DFT results

r2SCAN+rVV10 run on grumiplucite (Bi2HgS4) [C2/m] finished: computed energy band gap = 1.29 eV; vs experiment: band gap = 1.41 eV (powder, diffuse reflectance)